Formula	Space group	System	Theory	Remark	Result	measured
Nb2Ni9Au	P4/mmm, no. 123	-	DFT-r2SCAN	-	bulk modulus 217 GPa	-
Mg3B2N4	Pnna, no. 52	-	DFT-r2SCAN	-	theoretical least direct gap 3.08 eV	-
Cd4SSe2Te	P-4m2, no. 115	-	WC	doubtful: it includes the strain energy of another functional's geometry	formation energy -0.51 eV/atom	-
Y2ScRh	Imm2, no. 44	-	DFT-r2SCAN	-	elastic constant (C44) 40.1 GPa; elastic constant (C55) 38.5 GPa; elastic constant (C66) 28.0 GPa	-
Li3CeNp2S6	C2/m, no. 12	-	DFT-r2SCAN	-	site moments (Ce) 1.05 μB; site moments (Np) 3.61 μB	-
Heusler GdAg2In	-	-	DFT-r2SCAN	-	volume 21.4 Å³/atom	volume 21.12 Å³/atom (diffraction)
CoPdTeO6	P-31c, no. 163	-	r²SCAN+U	-	sizes of spin moments (with spin-orbit coupling, Co) 2.65 μB	-
C18H16BrNO2	P-1	-	r²SCAN+rVV10	-	quadrupole coupling size (Br) 543 MHz; highest NQR line (Br) 272 MHz	-
ZnFe2F6	P2_1/c, no. 14	-	r²SCAN+U	-	energy above hull 48 meV/atom; density 4.23 g/cm³	-
dysprosium iodate (Dy(IO3)3)	P2_1/c, no. 14	substitutional F impurity at the O site, 4e site (0.37, 0.66, 0.05), in equilibrium with the decomposition products of the host	r²SCAN with HSE06 band edges	-	formation energy with Fermi level at valence band top (charge +1) -0.67 eV; formation energy with Fermi level at valence band top (charge -1) 4.62 eV	-
CaMgSe2	R-3m, no. 166	-	DFT-r2SCAN	-	bulk over shear modulus 1.57; longitudinal sound speed 5.22 km/s; transverse sound speed 3.07 km/s; mean sound speed 3.40 km/s; Debye temperature 355 K; minimum lattice thermal conductivity 0.78 W/(m K)	-
monoclinic HfO2	P21/c	-	PBE0	-	theoretical widest gap near the Fermi level 6.405 eV; theoretical gap between filled and empty levels 6.405 eV	band gap 6.0 eV (monoclinic, approximate)